## Sc6Mg2ON (space group Fm-3m)
r²SCAN results
atomic volume: 18.2 Å3/atom

## ScCo4Sn6 (space group I-42m)
r²SCAN results
atomic volume: 18.4 Å3/atom

## InCrAsO6 (space group P4_2nm)
r²SCAN+U results
atomic volume: 10.4 Å3/atom

## CaPbSn2O6 (space group Fm-3m)
GGA-PBEsol results
atomic volume: 13.2 Å3/atom

## FeNi4 (space group I4/m)
r²SCAN results
atomic volume: 10.8 Å3/atom

## TaNiPd2 (space group Pmmn)
r²SCAN results
atomic volume: 14.2 Å3/atom

## Sr5MgS6 (space group C2/m)
r²SCAN results
atomic volume: 26.0 Å3/atom

## AlAsO4 (space group P-42_1m)
r²SCAN results
atomic volume: 8.9 Å3/atom
lab value: AlAsO4 (P3121): volume = 13.63 Å³/atom (293 K, diffraction)

## La2CuGa10 (space group I4/mmm)
r²SCAN results
atomic volume: 19.3 Å3/atom

## Ti4ZrTe10 (space group P-3m1)
optPBE-vdW results
atomic volume: 28.9 Å3/atom

## Hf3SiC (space group Pm-3m)
r²SCAN results
atomic volume: 17.1 Å3/atom

## RbZnAs (space group P4/nmm)
r²SCAN results
atomic volume: 26.3 Å3/atom

## GaAlN2 (space group P3m1)
r²SCAN results
atomic volume: 10.9 Å3/atom

## RbCu3Se2 (space group C2)
HSE results
atomic volume: 21.3 Å3/atom

## Nb5Pb (space group Cmmm), (010) plane strained biaxially by -1%
GGA-PBEsol results
atomic volume: 18.2 Å3/atom

## CaAuBi2 (space group P4/nmm)
r²SCAN+rVV10 results
atomic volume: 26.3 Å3/atom

## MnFeIn2 (space group P4/mmm)
HSE results
remark: doubtful: it relaxed to a cell whose proportions differ from the given one's by over 8%
atomic volume: 18.6 Å3/atom

## BaCaS2 (space group P4/n)
r²SCAN results
atomic volume: 28.4 Å3/atom

## CeZn3 (space group Cmcm)
r²SCAN results
atomic volume: 19.2 Å3/atom

## Mg3Cd5SbN (space group P4mm)
r²SCAN results
atomic volume: 19.2 Å3/atom

## TiWSn2 (space group P2_1/m)
r²SCAN results
atomic volume: 20.4 Å3/atom

## RbKNa2Bi2Si2O7(CO3)2 (space group P-1)
r²SCAN+rVV10 results
atomic volume: 13.8 Å3/atom

## Li2ZnBr4 (space group I-4)
HSE results
atomic volume: 28.0 Å3/atom
lab value: Li2ZnBr4 (Pnma): volume = 24.79 Å³/atom (diffraction)

## Ho-123 (Ba2HoCu3O7)
r²SCAN results
atomic volume: 13.2 Å3/atom